First-principles data

Q: What does PET-MAD-S 1.6 (machine-learned potential) give for Cu2CdPbS4 [I-42m] (on the lattice of Cu2CdGeS4)?
A: The lowest optical phonon at the zone centre (negative if imaginary) is 37.30 cm⁻¹.

Q: What does DFT-r2SCAN give for hexagonal Al$_3$AuIr$_2$Zr$_3$ [P$\bar{6}$2m, hexagonal]?
A: The states at the Fermi level per eV per atom of its element (Zr 4d) is 0.39, the states at the Fermi level per eV per atom of its element (Ir 5d) is 0.38, the states at the Fermi level per eV per atom of its element (Au 5d) is 0.042 and the states at the Fermi level per eV per atom of its element (Al 3p) is 0.21.

Q: What does r2SCAN, at 300 K with vibrations give for orthorhombic Zn$_5$Cr [Cmmm, orthorhombic]?
A: The volume at 300 K with vibrations by r2SCAN is 14.47 Å³ per atom.

Q: What does DFT-r2SCAN give for an aluminum-for-silicon substitution adjacent to a titanium-for-silicon substitution in β-silicon nitride?
A: The lowest energy found relative to the nearest pair (charge -1, 3.89 Å apart) is -0.10 eV.

Task: estimate the DFT-r2SCAN result for monoclinic Ga$_3$Ta$_2$Ti$_4$C$_3$ [C2/c, monoclinic].
Answer: states at Fermi level with spin-orbit coupling 0.36 per eV per atom

Q: What does DFT-r2SCAN give for tetragonal NaGdF$_4$ (sodium gadolinium fluoride) [I4$_1$/amd, tetragonal]?
A: The net moment is 1.17 μB/atom.

Task: estimate the DFT-PBEsol result for tetragonal CdFrI$_2$Cl [P4/mmm, tetragonal].
Answer: volume 36.8 Å³/atom

As measured, PbAlO4B (Pnma) has a = 6.921, b = 5.713, c = 8.021 Å (295 K, powder neutron diffraction, on the paper's own axes).
Q: What does BLYP give for orthorhombic PbAlO$_4$B [Pnma, orthorhombic]?
A: The lattice constant a is 7.317 Å, the lattice constant b is 5.884 Å and the lattice constant c is 8.166 Å.

Task: estimate the HSE06+D3(BJ) result for rhombohedral TaS$_2$ (tantalum disulfide) [R$\bar{3}$m, rhombohedral] (remark: doubtful: the k-mesh, or the interpolation on it, may be too coarse).
Answer: density of states within about 0.2 eV of the Fermi level 0.380 states/eV per atom

Q: What does r2SCAN + spin-orbit coupling give for trigonal CuYSeS [P3m1, trigonal]?
A: The undoped Seebeck coefficient (a, 900 K) is -204 μV/K and the undoped Seebeck coefficient (c, 900 K) is 871 μV/K.

Q: What does DFT-r2SCAN give for cubic AlAg$_6$Ca$_{12}$ [Im$\bar{3}$, cubic]?
A: The states at the Fermi level per eV per atom of its element (Ca 3d) is 0.61, the states at the Fermi level per eV per atom of its element (Ag 4d) is 0.021 and the states at the Fermi level per eV per atom of its element (Al 3p) is 1.01.

Task: estimate the DFT-r2SCAN result for amorphous Hf53Sc47 oxide (remark: a learned potential made the glass).
Answer: static dielectric constant 19.856

Q: What does r2SCAN+rVV10 give for monoclinic SnPbKRbBr$_2$Cl$_4$ [P2$_1$/m, monoclinic]?
A: The density is 4.14 g/cm³, the energy above competing phases is 20 meV/atom and the cohesive energy is 3.27 eV/atom.

Task: estimate the mTASK result for rhombohedral Zn$_3$BeSTe$_3$ [R3m, rhombohedral].
Answer: hole mass (harmonic mean over directions) 0.380 m_e

Q: What does DFT-r2SCAN give for orthorhombic Ga$_2$Cu$_2$Sc$_3$ [Immm, orthorhombic]?
A: The states at the Fermi level is 0.56 per eV per atom.

Q: What does DFT-r2SCAN give for tetragonal ZnAu$_4$PdMg$_2$ [P4/mmm, tetragonal]?
A: The field gradient Vzz (Pd) is -3.76 ×10²¹ V/m², the field gradient's asymmetry (Pd) is 0.00, the quadrupole coupling size (Pd) is 59.9 MHz, the highest NQR line (Pd) is 18.0 MHz, the field gradient Vzz (Zn) is -0.22 ×10²¹ V/m² and the field gradient's asymmetry (Zn) is 0.00.